## YMg4Ag (Pmma)
DFT-r2SCAN results
elastic constant (C11): 66.7 GPa
elastic constant (C12): 49.6 GPa
elastic constant (C13): 30.9 GPa
elastic constant (C22): 52.3 GPa
elastic constant (C23): 44.6 GPa
elastic constant (C33): 77.9 GPa

## tetragonal Zr$_{4}$RhPd (P4/mcc)
DFT-r2SCAN results
unscreened plasma energy of free electrons: 2.71 eV
least unscreened plasma energy over polarisations: 2.59 eV
lowest plasmon: 13.27 eV
plasmonic quality −ε1/ε2 at 633 nm: 0.23
sunlight absorbed by an opaque piece: 36 %
daylight through a 10 nm film: 21 %

## rhombohedral Sc$_{3}$RhO$_{6}$ (R-3), temperature: 300 K
DFT-r2SCAN results
lattice thermal conductivity (a): 17 W/(m K)
lattice thermal conductivity (b): 17 W/(m K)
lattice thermal conductivity (c): 16 W/(m K)

## RbPuNbO6 (C2)
r2SCAN+U results
energy above hull: 82 meV/atom
density: 4.98 g/cm³

## AgFeOSe (P4/nmm)
DFT-r2SCAN results
largest spin moment within a sphere: 3.59 μB

## crystalline Ir3Cu on amorphous HfSiO4 with 7 O/nm² between them
DFT-r2SCAN results
remark: a learned potential made the glass
work function of the parted electrode: 6.126 eV
unrelaxed work of separation: 0.773 J/m²

## rhombohedral ZnMn(CO$_{3}$)$_{2}$ (R-3)
r2SCAN+U results
formation energy: -1.76 eV/atom

## orthorhombic Ti$_{2}$SnO$_{5}$ (Pbca)
r2SCAN+rVV10 results
calculated band gap: 1.46 eV

## Au4Al (P213)
DFT-r2SCAN results
volume: 17.0 Å³/atom
measured: volume 16.59 Å³/atom (diffraction)

## cubic HfBi (P2$_{1}$3)
DFT-r2SCAN results
formation energy: -0.23 eV/atom

## cubic VNi$_{4}$Pt (F-43m)
DFT-r2SCAN results
mean Bader basin volume (V): 9.7 Å³
mean Bader basin volume (Ni): 10.5 Å³
mean Bader basin volume (Pt): 18.0 Å³

## Pb2Cu(BO3)2 (P21/c)
DFT-r2SCAN results
site moments (Cu): 0.67 μB

## beta-manganese tetraborate
r2SCAN+U results
Curie Weiss temperature: -20 K

## tetragonal Sr$_{2}$PtCu$_{3}$Sb$_{4}$ (P-4m2)
DFT-r2SCAN results
field gradient Vzz (Sr): -0.90 ×10²¹ V/m²
field gradient's asymmetry (Sr): 0.20
quadrupole coupling size (Sr): 6.63 MHz
highest NQR line (Sr): 1.10 MHz

## Sc2IrO6 (P42/mnm)
DFT-r2SCAN results
shear modulus: 77 GPa
Young's modulus: 205 GPa

## cubic Co$_{7}$Zn(1 1 0) surface (Fm-3m)
DFT-r2SCAN results
work function: 4.50 eV